[r2SCAN+rVV10] CsTl2Sb2Cl9 (P-3m1, no. 164): VB1–VB2 splitting = 2.10 eV
[r2SCAN+rVV10] C12H21ClN2O (P-1): convex hull distance ΔE_hull = 113 meV atom⁻¹, cohesive energy of the solid = 4.43 eV per atom, density = 1.30 g cm⁻³
[r2SCAN meta-GGA] K3Zn2F9 (P-3m1, no. 164): width of the hyperbolic frequency range = 0.00 eV, ⟨ε_2^inter⟩ (800–2500 nm) = 4.8
[mBEEF] L12 TiPd3 (Pm-3m, no. 221), -2.4% biaxial strain in the (111) plane: atomic volume = 14.1 A^3/atom [lab value: unstrained TiPd3 (Pm-3m): volume 13.94 Å³/atom (diffraction)]
[r2SCAN meta-GGA] LiCu2AlS4 (I-4, no. 82), (123) face: specific surface energy = 0.50 J m⁻²
[DFT (PBEsol)] Heusler TiNi2Ga (Fm-3m): N(E) within ~0.2 eV of E_F = 0.830 states/eV per atom, average band velocity magnitude at E_F = 2.852 10⁵ m/s, G_VRH = 58.68 GPa, aggregate Young's modulus Y (VRH) = 159.3 GPa, elastic stiffness constant C11 = 219.1 GPa, elastic stiffness constant C12 = 169.5 GPa
[r2SCAN meta-GGA] CaLa2Ir (R3m, no. 160), at 6 GPa: volumetric strain = -17.84 %
[r2SCAN meta-GGA] Sr8La (I4/mmm, no. 139): orbital-resolved DOS at E_F for Sr 4d (eV⁻¹ per Sr atom) = 0.64, orbital-resolved DOS at E_F for La 5d (eV⁻¹ per La atom) = 1.22, orbital-resolved DOS at E_F for La 4f (eV⁻¹ per La atom) = 0.044